Calculated properties

formula	space group	case	lab value	functional	remark	formation energy from the elements [eV per atom]
orthorhombic CsAuHg	Pmma, #51	-	-	r2SCAN	-	-0.30
monoclinic Y2CrMnSi2C	Cm, #8	-	-	r2SCAN	-	-0.62
ZrPdAuZn	F-43m	-	-	r2SCAN	-	-0.57
Ba4SeSTe2	Pmm2	-	-	HSE06	-	-2.14
cubic YPt4Ag	F-43m, #216	-	-	optB88-vdW	-	-0.75
monoclinic Rb2Ag2NpTe4	C2/m, #12	-	-	r²SCAN+rVV10	-	-0.94
tetragonal ordered In2.5Ga0.5Se4	I-4, #82	-	-	WC	doubtful: it includes the strain energy of another functional's geometry	-0.49
monoclinic MgV8O20	Pm, #6	-	-	r²SCAN+rVV10	-	-2.56
trigonal Li2PuF6	P-31m, #162	-	-	r²SCAN+U	-	-3.58
triclinic Mn3S4	P-1, #2	-	-	r2SCAN	-	-0.90
beta-As2Te3	R-3m, #166	-	As2Te3 (C2/m): formation enthalpy -38 kJ/mol	r²SCAN+rVV10	-	0.01
monoclinic Rb2VSeS2	C2/m, #12	-	-	r²SCAN+rVV10	-	-1.35
rhombohedral La2ZnTiO6	R-3, #148	-	-	r2SCAN	-	-3.26
monoclinic Tl4SiS4	Cc, #9	-	-	HSEsol	-	-0.56
hexagonal LaCl3	P63/m	no spin	LaCl3 (P63/m): formation enthalpy -1072 kJ/mol (298.15 K, calorimetric data assessed by Cordfunke and Konings)	r²SCAN+rVV10	-	-2.87
orthorhombic ordered Hf0.5Ti0.5PdW	Imm2, #44	-	-	PBEsol	-	-0.09